{"compound": "ordered RhGa0.5Al0.5", "space_group": "Fm-3m, No. 225", "method": "r2SCAN", "energy above the hull (EAH) [meV per atom]": 2, "cohesive energy [eV per atom]": 5.27, "N(EF) [per eV per atom]": 0.25, "band value of the electronic specific heat coefficient [mJ/(mol K²)]": 1.18, "crystal density [g cm⁻³]": 9.41}
{"compound": "CaIn4Sc3", "space_group": "R-3m, No. 166", "method": "r2SCAN", "energy above the hull (EAH) [meV per atom]": 76, "cohesive energy [eV per atom]": 3.46, "N(EF) [per eV per atom]": 0.66, "band value of the electronic specific heat coefficient [mJ/(mol K²)]": 12.40, "crystal density [g cm⁻³]": 5.57}
{"compound": "hexagonal diamond Si", "space_group": "P63/mmc", "experiment": "Si (Fd-3m): heat capacity 19.7 J/(mol K) (298 K)", "method": "r2SCAN", "heat capacity at constant volume (50 K) [J/(mol K)]": 2.2, "heat capacity at constant volume (100 K) [J/(mol K)]": 7.3, "heat capacity at constant volume (200 K) [J/(mol K)]": 15.6, "heat capacity at constant volume (298 K) [J/(mol K)]": 19.7, "heat capacity at constant volume (600 K) [J/(mol K)]": 23.4, "heat capacity at constant volume (1000 K) [J/(mol K)]": 24.4}
{"compound": "CdCsGdTe3", "space_group": "Cmcm, No. 63", "method": "r²SCAN+rVV10", "vibrational entropy S_vib at T = 50 K [J/(mol K)]": 65.4, "vibrational entropy S_vib at T = 100 K [J/(mol K)]": 142.8, "vibrational entropy S_vib at T = 200 K [J/(mol K)]": 238.2, "vibrational entropy S_vib at T = 298 K [J/(mol K)]": 296.4, "vibrational entropy S_vib at T = 600 K [J/(mol K)]": 400.2, "vibrational entropy S_vib at T = 1000 K [J/(mol K)]": 476.4}
{"compound": "AlNb", "space_group": "Cmmm, No. 65", "method": "PBEsol+DMFT", "γel [mJ/(mol K²)]": 2.370}
{"compound": "Fe4MnY", "space_group": "F-43m, No. 216", "method": "r2SCAN", "energy above the hull (EAH) [meV per atom]": 116, "cohesive energy [eV per atom]": 4.25, "N(EF) [per eV per atom]": 1.16, "band value of the electronic specific heat coefficient [mJ/(mol K²)]": 16.44, "crystal density [g cm⁻³]": 6.80}
{"compound": "MnNbSi", "space_group": "P-62m, No. 189", "experiment": "volume 14.07 Å³/atom (diffraction)", "method": "r2SCAN", "equilibrium volume at room temperature [Å³/atom]": 14.49, "ρ(300 K) [g cm⁻³]": 6.72, "static bulk modulus B0 [GPa]": 157, "modulus of hydrostatic compression at a temperature of 0 K [GPa]": 154, "modulus of hydrostatic compression at a temperature of 300 K [GPa]": 152, "Cp at room temperature [J/(mol K)]": 67.5}
{"compound": "nitryl fluoride (NO2F)", "space_group": "Cmcm, No. 63", "system": "temperature: 77", "method": "self-consistent phonons (a learned potential corrected by r²SCAN+rVV10, on DFT's structure as the potential relaxed it when warm)", "SCPH vibrational entropy S_vib at 77 K (r2SCAN-corrected potential) [J/(mol K)]": 30.0, "lowest temperature of dynamical stability from SCPH with an r2SCAN-corrected MLIP [K]": 0.0}
{"compound": "N5ScTi4", "space_group": "Immm, No. 71", "method": "r2SCAN", "energy above the hull (EAH) [meV per atom]": 13, "cohesive energy [eV per atom]": 6.65, "N(EF) [per eV per atom]": 0.37, "band value of the electronic specific heat coefficient [mJ/(mol K²)]": 8.6, "crystal density [g cm⁻³]": 5.19}
{"compound": "PdSc2Zn", "space_group": "Fm-3m, No. 225", "method": "r2SCAN", "energy above the hull (EAH) [meV per atom]": 17, "cohesive energy [eV per atom]": 4.05, "N(EF) [per eV per atom]": 0.56, "band value of the electronic specific heat coefficient [mJ/(mol K²)]": 5.24, "crystal density [g cm⁻³]": 5.98}
{"compound": "V3Co", "space_group": "Pm-3n", "method": "r2SCAN", "energy above the hull (EAH) [meV per atom]": 0.0, "cohesive energy [eV per atom]": 4.85, "N(EF) [per eV per atom]": 0.50, "band value of the electronic specific heat coefficient [mJ/(mol K²)]": 4.72, "crystal density [g cm⁻³]": 7.15}
{"compound": "ordered AlAs0.5P0.5", "space_group": "P-4m2, No. 115", "method": "r2SCAN", "heat capacity at constant volume (50 K) [J/(mol K)]": 7.4, "heat capacity at constant volume (100 K) [J/(mol K)]": 19.4, "heat capacity at constant volume (200 K) [J/(mol K)]": 35.8, "heat capacity at constant volume (298 K) [J/(mol K)]": 42.4, "heat capacity at constant volume (600 K) [J/(mol K)]": 47.8, "heat capacity at constant volume (1000 K) [J/(mol K)]": 49.2}
{"compound": "MoNiP2Sr", "space_group": "I-4m2, No. 119", "method": "r2SCAN", "energy above the hull (EAH) [meV per atom]": 24, "cohesive energy [eV per atom]": 4.63, "N(EF) [per eV per atom]": 0.38, "band value of the electronic specific heat coefficient [mJ/(mol K²)]": 4.45, "crystal density [g cm⁻³]": 5.44}
{"compound": "glassy C5H34Si61 (ρ = 2.059 g/cm³)", "method": "r²SCAN+rVV10", "remark": "a learned potential made the glass; the alloy has partly unmixed", "lattice vibrational entropy at room temperature [k_B per atom]": 1.94, "zero-point vibrational energy (ZPVE) [meV per atom]": 129}
{"compound": "glassy Si0.87Ca0.13O0.48N0.93", "method": "r²SCAN+rVV10", "remark": "a learned potential made the glass", "lattice vibrational entropy at room temperature [k_B per atom]": 1.46, "zero-point vibrational energy (ZPVE) [meV per atom]": 105}
{"compound": "Ni5PdSe2Te6", "space_group": "R3m, No. 160", "system": "at a pressure of 2 GPa", "method": "PBEsol+DMFT", "γel [mJ/(mol K²)]": 29.39}
{"compound": "Zr3IrCu2", "space_group": "Cmmm", "method": "r2SCAN", "energy above the hull (EAH) [meV per atom]": 67, "cohesive energy [eV per atom]": 5.75, "N(EF) [per eV per atom]": 0.83, "band value of the electronic specific heat coefficient [mJ/(mol K²)]": 11.76, "crystal density [g cm⁻³]": 9.38, "formation energy with SOC [eV per atom]": -0.414}
{"compound": "AlOY3", "space_group": "Pm-3m, No. 221", "system": "temperature: 300", "method": "self-consistent phonons (a learned potential corrected by r²SCAN, on DFT's structure as the potential relaxed it when warm)", "SCPH vibrational entropy S_vib at room temperature (r2SCAN-corrected potential) [J/(mol K)]": 153.5, "lowest temperature of dynamical stability from SCPH with an r2SCAN-corrected MLIP [K]": 0.0, "anharmonicity measure σ^A at room temperature without zero-point motion (SCPH, r2SCAN-corrected potential)": 0.16}
{"compound": "Cu2Se4Si", "space_group": "I-42m, No. 121", "method": "PBEsol+DMFT", "γel [mJ/(mol K²)]": 13.097}
{"compound": "PaS8Sc3Tl3", "space_group": "R-3m, No. 166", "method": "r²SCAN+rVV10", "heat capacity at constant volume (50 K) [J/(mol K)]": 120, "heat capacity at constant volume (100 K) [J/(mol K)]": 228, "heat capacity at constant volume (200 K) [J/(mol K)]": 321, "heat capacity at constant volume (298 K) [J/(mol K)]": 348, "heat capacity at constant volume (600 K) [J/(mol K)]": 368, "heat capacity at constant volume (1000 K) [J/(mol K)]": 372}
{"compound": "RhIr4Al5", "space_group": "P4/mmm", "method": "PBEsol+DMFT", "γel [mJ/(mol K²)]": 4.06}
{"compound": "IrKO3Sr", "space_group": "C2/m, No. 12", "method": "r2SCAN", "energy above the hull (EAH) [meV per atom]": 42, "cohesive energy [eV per atom]": 4.82, "N(EF) [per eV per atom]": 0.20, "band value of the electronic specific heat coefficient [mJ/(mol K²)]": 2.88, "crystal density [g cm⁻³]": 6.25, "formation energy with SOC [eV per atom]": -1.778}
{"compound": "Au4Cu3Ga", "space_group": "Pmma, No. 51", "method": "r2SCAN", "energy above the hull (EAH) [meV per atom]": 20, "cohesive energy [eV per atom]": 3.60, "N(EF) [per eV per atom]": 0.28, "band value of the electronic specific heat coefficient [mJ/(mol K²)]": 5.20, "crystal density [g cm⁻³]": 14.56, "formation energy with SOC [eV per atom]": -0.085}
{"compound": "AlIrNiSc", "space_group": "F-43m, No. 216", "method": "r2SCAN", "energy above the hull (EAH) [meV per atom]": 53, "cohesive energy [eV per atom]": 5.69, "N(EF) [per eV per atom]": 0.59, "band value of the electronic specific heat coefficient [mJ/(mol K²)]": 5.56, "crystal density [g cm⁻³]": 9.31, "formation energy with SOC [eV per atom]": -0.834}
{"compound": "CoCu14Ga", "space_group": "Amm2, No. 38", "method": "r2SCAN", "energy above the hull (EAH) [meV per atom]": 35, "cohesive energy [eV per atom]": 3.87, "N(EF) [per eV per atom]": 0.32, "band value of the electronic specific heat coefficient [mJ/(mol K²)]": 12.0, "crystal density [g cm⁻³]": 9.13}
{"compound": "Co2NiZr6", "space_group": "Immm, No. 71", "method": "r2SCAN", "energy above the hull (EAH) [meV per atom]": 101, "cohesive energy [eV per atom]": 5.50, "N(EF) [per eV per atom]": 0.84, "band value of the electronic specific heat coefficient [mJ/(mol K²)]": 17.73, "crystal density [g cm⁻³]": 7.08}
{"compound": "Ti3IrN", "space_group": "Pm-3m", "method": "r2SCAN", "energy above the hull (EAH) [meV per atom]": 91, "cohesive energy [eV per atom]": 6.41, "N(EF) [per eV per atom]": 0.59, "band value of the electronic specific heat coefficient [mJ/(mol K²)]": 7.00, "crystal density [g cm⁻³]": 8.64, "formation energy with SOC [eV per atom]": -1.224}
{"compound": "AsNbO5", "space_group": "P4/n, No. 85", "method": "r2SCAN", "heat capacity at constant volume (50 K) [J/(mol K)]": 16.8, "heat capacity at constant volume (100 K) [J/(mol K)]": 51.1, "heat capacity at constant volume (200 K) [J/(mol K)]": 98.7, "heat capacity at constant volume (298 K) [J/(mol K)]": 124.6, "heat capacity at constant volume (600 K) [J/(mol K)]": 156.8, "heat capacity at constant volume (1000 K) [J/(mol K)]": 167.3}
{"compound": "nickel digermanide (NiGe2)", "space_group": "I4/mmm, No. 139", "method": "PBEsol+DMFT", "γel [mJ/(mol K²)]": 4.569}
{"compound": "Ta4Mo", "space_group": "P-1", "method": "PBEsol+DMFT", "γel [mJ/(mol K²)]": 12.410}
{"compound": "HfNb3", "space_group": "Cmcm, No. 63", "method": "r2SCAN", "energy above the hull (EAH) [meV per atom]": 57, "cohesive energy [eV per atom]": 6.36, "N(EF) [per eV per atom]": 1.20, "band value of the electronic specific heat coefficient [mJ/(mol K²)]": 11.36, "crystal density [g cm⁻³]": 9.98, "formation energy with SOC [eV per atom]": 0.054}
{"compound": "ordered CoGa0.5Al0.5", "space_group": "Fm-3m, No. 225", "method": "PBEsol", "minimum optical phonon frequency ω_min at the Γ point (imaginary modes negative) [cm⁻¹]": 229.2, "average linear CTE at room temperature [ppm/°C]": 10.23, "Gruneisen gamma at room temperature": 1.845, "heat capacity at room temperature under constant pressure [J/(mol K)]": 46.00, "S_298.15 [J/(mol K)]": 50.10}